{"compound": "RuAl2", "space_group": "#70", "system": "Ge_Al defect", "method": "r²SCAN with HSE06 band edges", "(+1/0) charge transition level above the VBM [eV]": 0.58, "(+1/0) charge transition level below the CBM [eV]": 0.01}
{"compound": "SrMg3Ga2", "space_group": "#12", "method": "r2SCAN", "stiffness coefficient c11 [GPa]": 64.2, "stiffness coefficient c12 [GPa]": 32.6, "stiffness coefficient c13 [GPa]": 27.7, "stiffness coefficient c22 [GPa]": 79.5, "stiffness coefficient c23 [GPa]": 20.7, "stiffness coefficient c33 [GPa]": 70.8}
{"compound": "ScHfNi2", "space_group": "#38", "method": "r2SCAN", "L*": 78, "a* coordinate in CIELAB color space": 0.00, "CIE b*": 3, "C* value in CIELAB color space": 3}
{"compound": "SrAcGa3", "space_group": "#63", "method": "r2SCAN", "interband ε_2 averaged over 800–2500 nm": 21}
{"compound": "Ba2IrPtN", "space_group": "#123", "method": "r²SCAN+rVV10", "reflection dip wavelength λ_dip [nm]": 480, "reflectance at the local minimum of the reflection spectrum [%]": 43}
{"compound": "rutile SnO2", "system": "N_O-Ta_Sn associate", "method": "r2SCAN", "metastable (+5/+4) charge transition level above the VBM [eV]": -0.58, "metastable (+4/+3) charge transition level above the VBM [eV]": -0.53}
{"compound": "Hf2IrPd", "space_group": "#63", "method": "r2SCAN", "bare Drude plasma energy [eV]": 3.79, "lowest principal unscreened plasma frequency [eV]": 2.26, "energy of the lowest plasmon mode [eV]": 13.98, "fraction of incident sunlight absorbed by an opaque specimen [%]": 45, "fraction of daylight transmitted by a 10-nm-thick film [%]": 30, "energy width ΔE of the hyperbolic window [eV]": 0.00}
{"compound": "FrMnHP3O10", "space_group": "#5", "method": "HSE06", "magnitude of the largest Mn magnetic moment within atomic spheres [Bohr magnetons]": 3.35}
{"compound": "CaPdPtIn5", "space_group": "Imm2", "method": "r2SCAN", "Bader partial charge averaged over Ca sites [e]": 1.46, "Bader partial charge averaged over Pd sites [e]": -1.03, "Bader partial charge averaged over Pt sites [e]": -1.47, "Bader partial charge averaged over In sites [e]": 0.21}
{"compound": "HfRh2", "space_group": "Cmmm", "method": "r2SCAN", "Bader partial charge averaged over Hf sites [e]": 1.69, "Bader partial charge averaged over Rh sites [e]": -0.85}
{"compound": "Li8PuO6", "space_group": "#148", "method": "r2SCAN", "remark": "without LO-TO splitting", "ω_max(Γ) [cm⁻¹]": 649}
{"compound": "Gd2SiO5", "space_group": "#14", "system": "V_Gd⁰ defect, in the gadolinium-rich limit, 4e position at fractional coordinates 0.03, 0.12, 0.23", "method": "r2SCAN", "E_f [eV]": 13.85}
{"compound": "InSe(0001) [P-6m2] with a tetragonal CdAs2(100) overlayer", "method": "r²SCAN+rVV10 with HSE06 band edges", "valence band offset (CdAs2 relative to InSe) [eV]": 1.14, "conduction band offset (CdAs2 relative to InSe) [eV]": 0.95}
{"compound": "La4NSeS2", "space_group": "#10", "method": "r2SCAN", "reflection dip wavelength λ_dip [nm]": 550, "reflectance at the local minimum of the reflection spectrum [%]": 8}
{"compound": "Cs2TeCl4F2", "space_group": "#139", "method": "r²SCAN+rVV10", "main component V_zz of the EFG tensor at Cl [×10²¹ V/m²]": 14.0, "EFG asymmetry parameter η at the Cl site": 0.09, "Cl quadrupolar coupling constant C_Q (absolute value) [MHz]": 27.7, "highest pure quadrupole resonance frequency of chlorine [MHz]": 13.9, "main component V_zz of the EFG tensor at F [×10²¹ V/m²]": 9.51, "EFG asymmetry parameter η at the F site": 0.00}
{"compound": "V2MoZn", "space_group": "#123", "method": "r2SCAN", "Bader partial charge averaged over V sites [e]": 0.71, "Bader partial charge averaged over Mo sites [e]": -0.70, "Bader partial charge averaged over Zn sites [e]": -0.71}
{"compound": "ordered In0.2Al0.8N", "space_group": "#166", "system": "(0001)-plane biaxial strain: +1.6%", "method": "HSE06", "computed smallest valence-to-conduction band gap at the same k-point [eV]": 4.362, "lab value": "In0.2Al0.8N (alloy, P63mc): band gap 4.24 eV (film, along c, 300 K, spectroscopic ellipsometry)"}
{"compound": "V3MoSe8", "space_group": "#6", "method": "r²SCAN+rVV10", "shortest V–Se distance [Å]": 2.48, "shortest Mo–Se distance [Å]": 2.52}
{"compound": "cubic TaN(100) on a cubic BN(110) substrate", "method": "r²SCAN+rVV10", "shortest nearest-neighbor distance across the interface [Å]": 2.01, "potential step due to the interface dipole [eV]": -2.45}
{"compound": "Ta4Nb2C3", "space_group": "#156", "system": "Ta_Nb⁰ defect (site 1 of 2), 36-atom cell, μ_i = μ_i(pure element)", "method": "HSE06", "remark": "doubtful: it includes the strain energy of another functional's geometry", "E_f [eV]": -0.16}
{"compound": "Zn5SeTe4", "space_group": "Cm", "system": "+2% uniaxial strain along [001]", "method": "CHGNet 0.3.0 (machine-learned potential)", "mean atomic volume [Å³ per atom]": 28.5}
{"compound": "Bi3SbSe6", "space_group": "#11", "system": "hole carriers", "method": "r²SCAN+SOC", "remark": "The undoped crystal's own electrons and holes change the coefficient by 10 μV/K or more up to 10¹⁸ per cm³ at 600 K and up to 10¹⁹ at 900 K, and the second set's often at heavier doping and lower temperature too. Those values, of which some even have their sign reversed, hang on the gap, and on giving electrons and holes the same relaxation time. r2SCAN usually makes a gap too narrow. HSE06 gives these bands a gap of 0.86 eV", "thermoelectric power (TEP) at 300 K with doping of 1e+18 per cubic centimetre [μV/K]": 582, "thermoelectric power (TEP) at 300 K with doping of 1e+19 per cubic centimetre [μV/K]": 385, "thermoelectric power (TEP) at 300 K with doping of 1e+20 per cubic centimetre [μV/K]": 199, "thermoelectric power (TEP) at 300 K with doping of 1e+21 per cubic centimetre [μV/K]": 44}
{"compound": "ZnCo2Te4", "space_group": "#227", "method": "r2SCAN", "stiffness coefficient c11 [GPa]": 113, "stiffness coefficient c12 [GPa]": 51.2, "stiffness coefficient c44 [GPa]": 40.0}
{"compound": "PtNiSi(001)", "space_group": "#129", "system": "12.0 Å slab", "method": "LDA", "workfunction [eV]": 5.10}
{"compound": "VGeS4", "space_group": "#109", "method": "MACE-MPA-0 (machine-learned potential)", "elastic-constant Debye temperature T_D [K]": 334.1}
{"compound": "C16H10AgClN4O6", "space_group": "#2", "method": "r²SCAN+rVV10", "formation energy relative to the convex hull [meV per atom]": 505, "cohesive energy [eV per atom]": 4.98, "density ρ [g/cc]": 2.00}
{"compound": "LaRh2In2", "space_group": "#129", "method": "r2SCAN", "ħω_p [eV]": 3.64, "RMS Fermi velocity [×10⁵ m/s]": 4.73, "ρ_0λ product [×10⁻¹⁶ Ω m²]": 18.4, "lowest plasma frequency ω_p [eV]": 2.80, "ω_p,max [eV]": 3.99, "best-axis ρλ [×10⁻¹⁶ Ω m²]": 15.2}
{"compound": "MgBeSe2", "space_group": "#122", "system": "Li_Mg defect", "method": "r²SCAN, against HSE06's band edges", "acceptor CTL w.r.t. VBM [eV]": 0.72, "deepest defect level measured from the nearest band edge [eV]": 0.72}
{"compound": "BaCaSi(100)", "space_group": "#62", "system": "8.4 Å slab", "method": "HISS+SOC", "workfunction [eV]": 3.68}
{"compound": "ordered In0.75Al0.25As0.5Sb0.5", "space_group": "#25", "system": "+3% axial strain in the [010] direction", "method": "PBEsol", "lowest q = 0 optical phonon frequency ν_opt (minus sign if imaginary) [cm⁻¹]": 35.61}
{"compound": "CaY2O4", "space_group": "Fd-3m", "method": "r2SCAN", "mean atomic volume [Å³ per atom]": 15.8}
{"compound": "tetragonal ZrO2(101) on a rhombohedral MoS2(0001) substrate", "method": "r²SCAN+rVV10", "ideal work of separation (W_sep) [J m⁻²]": 0.355, "shortest nearest-neighbor distance across the interface [Å]": 2.92, "potential step due to the interface dipole [eV]": -0.000252}